Simulation summary

Task: estimate the HSE06 + SOC result for In0.5Ga0.5P/In0.25Ga0.75As0.375P0.625 on GaAs(001).
Answer: electron barrier from the first layer into the second -0.070 eV, hole barrier from the first layer into the second -0.236 eV, calculated first layer's gap 1.940 eV and calculated second layer's gap 1.634 eV

Q: What does r2SCAN give for La3Sn (Pm-3m)?
A: The energy of formation is -0.56 eV per atom.

Task: estimate the r2SCAN result for Ta$_{3}$B$_{4}$ (Immm, no. 71) (at T = 300 K) (remark: metallic, and in good metals electrons carry most of the heat; the lattice part leaves out scattering by electrons, so may be too high).
Answer: electronic thermal conductivity by Wiedemann Franz at 300 K 76 W/(m K), lattice thermal conductivity 57 W/(m K), isotopically pure lattice thermal conductivity 58 W/(m K), lattice thermal conductivity in 100 nm grains 24 W/(m K), lattice thermal diffusivity 20 mm²/s, isochoric heat capacity 2.84 MJ/(m³ K) and heat capacity weighted anharmonic linewidth percent of frequency 0.43

Q: What does r2SCAN+rVV10 give for Ba2RhPt (R3m)?
A: The field gradient's asymmetry (Rh) is 0.00.

Q: What does MACE-MPA-0+D3(BJ) (machine-learned potential) give for In3GaS4 (R3m)?
A: The lowest optical phonon at the zone centre (negative if imaginary) is 18.92 cm⁻¹.

Task: estimate the r2SCAN shifted to the HSE06 gap + SOC result for Te (P6$_{3}$mc, no. 186).
Answer: refractive index at 589 nm (across c) 3.61 and refractive index at 589 nm (along c) 4.81
Experimentally, Te (P3121) has a refractive index of 4.864 (at 5000 nm, in the basal plane, 295 K) and a refractive index of 6.18 (single crystal, at 28000 nm, along c, 293 K).

Q: What does r2SCAN give for ZnTeO$_{4}$ (Cmmm, no. 65) (temperature: 300)?
A: The lattice thermal conductivity in its best direction at 300 K by the Boltzmann equation in r2SCAN is 22.74 W/(m K), the mean lattice thermal conductivity with one isotope of each element at 300 K by the Boltzmann equation in r2SCAN is 14.91 W/(m K), the share of the heat-carrying phonons' scattering that is by four-phonon collisions at 300 K by the Boltzmann equation in r2SCAN is 18.7 %, the free path beyond which half of the heat is carried at 300 K by the Boltzmann equation in r2SCAN is 35.6 nm, the lattice thermal conductivity along a at 300 K by the Boltzmann equation in r2SCAN is 16.20 W/(m K) and the lattice thermal conductivity along b at 300 K by the Boltzmann equation in r2SCAN is 4.97 W/(m K).

Q: What does r2SCAN+rVV10 give for BaSiS3 (C2/c) (at 600 K)?
A: The lattice thermal conductivity (a) is 0.54 W/(m K), the lattice thermal conductivity (b) is 0.61 W/(m K) and the lattice thermal conductivity (c) is 0.81 W/(m K).

Q: What does r2SCAN give for a random alloy of LiNb0.625Ta0.375O3 (R3c)?
A: The mixing energy is 1.1 meV/atom, the interaction parameter is 0.024 eV per shared site, the density is 5.69 g/cm³ and the volume above Vegard's law is 0.0 %.

Q: What does r2SCAN+rVV10 with HSE06 band edges give for F-43m CdSe(110) on I-42d CdSiAs2(101)?
A: The valence offset (film less substrate) is -0.49 eV and the conduction offset (film less substrate) is -0.55 eV.

Q: What does r2SCAN with HSE06 band edges give for a Zr$_{In}$ center in ZnInGaO$_{4}$ (R3m, no. 160) (at the chemical potential limit most favorable to the defect) (remark: further charges may be stable)?
A: The formation energy with Fermi level in mid gap is -0.82 eV.

Q: What does r2SCAN give for NbMnIrGa (F-43m, no. 216)?
A: The Curie Weiss temperature is -529 K.

Q: What does r2SCAN give for MgSeO$_{3}$·2H$_{2}$O (P2$_{1}$/c, no. 14) (remark: without LO-TO splitting)?
A: The top optical phonon is 3608 cm⁻¹.

Task: estimate the Boltzmann equation in PET-OMat, on a structure that the potential relaxed and DFT didn't result for Ca$_{2}$MgCl$_{6}$ (C2/m, no. 12) (temperature: 300).
Answer: free path beyond which half of the heat is carried at 300 K by the Boltzmann equation in a learned potential 12.1 nm

Task: estimate the r2SCAN result for Sr7Ru3O13 (Pbam) (remark: the magnetic order is undecided).
Answer: net moment 0.26 μB per atom

Task: estimate the r2SCAN result for Sc$_{2}$SbTe (R3m, no. 160).
Answer: density 5.465 g/cm³, mean distance to the nearest neighbour 2.911 Å, lattice constant a 4.087 Å, lattice constant c 21.38 Å and shortest distance from Sc to another atom 2.861 Å

Q: What does r2SCAN give for TiMnCoPt (F-43m, no. 216)?
A: The reflectance (450 nm) is 56 %, the reflectance (550 nm) is 57 %, the reflectance (633 nm) is 56 % and the reflectance (650 nm) is 55 %.

Task: estimate the r2SCAN+rVV10 result for CsBaVSe$_{4}$ (P2$_{1}$/m, no. 11).
Answer: electron mass (along b) 2.4 m_e, electron mass (at 6° from a) 3.6 m_e and electron mass (at 6° from the normal to the ab plane) 5.4 m_e

Q: What does r2SCAN+rVV10 give for Rb$_{2}$Li$_{2}$NpSe$_{4}$ (C2/m, no. 12)?
A: The distance to the next valence band of its spin is 0.05 eV.

Q: What does rVV10 give for a neutral Se$_{Te}$ center (site 3 of 3) in Hf$_{2}$TaSe$_{3}$Te$_{3}$ (P3m1, no. 156) (supercell of 36 atoms)?
A: The density of states within about 0.4 eV of the Fermi level is 0.376 states/eV per atom.

Task: estimate the r2SCAN result for Ni$_{2}$PtSe$_{4}$ (P-1, no. 2).
Answer: field gradient Vzz (Ni) -7.31 ×10²¹ V/m², field gradient's asymmetry (Ni) 0.29, quadrupole coupling size (Ni) 28.6 MHz and highest NQR line (Ni) 14.5 MHz

Task: estimate the r2SCAN with HSE06 band edges result for a S$_{O}$ center in ferroelectric orthorhombic ZrO$_{2}$ (4a (0.13, 0.43, 0.36)).
Answer: zero phonon line (electron capture at charge +2) 3.30 eV, relaxation energy (electron capture at charge +2) 2.60 eV, mean phonon energy (electron capture at charge +2) 40 meV, lower bound on the Huang Rhys factor (electron capture at charge +2) 64.5 and classical barrier to nonradiative capture (electron capture at charge +2) 0.05 eV

Task: estimate the r2SCAN result for K2MoO3(SeO3) (P21/c).
Answer: electrons per atom (filled shells, O 2p) 4.8 and band centre from the valence band top (filled shells, O 2p) -2.14 eV

Task: estimate the r2SCAN+rVV10 result for Bi$_{6}$CuHf$_{6}$S$_{19}$Cl$_{5}$ (P2$_{1}$/m, no. 11).
Answer: volume 23.9 Å³ per atom